Calculated properties

B1 ytterbium telluride
functional: r2SCAN0
bulk modulus B: 41 GPa
measured: bulk modulus 46 GPa (powder, high-pressure X-ray diffraction)

NaYSSe [#160]
functional: DFT-PBEsol
bulk modulus B: 45 GPa

ordered Ba₀.₅Sr₀.₅PbSe₂ [#10]
functional: PET-MAD-S 1.6 (machine-learned potential)
bulk modulus B: 45 GPa

Sc₃AgAl₃Ge₂ [#189]
functional: DFT-r2SCAN
bulk modulus B: 98 GPa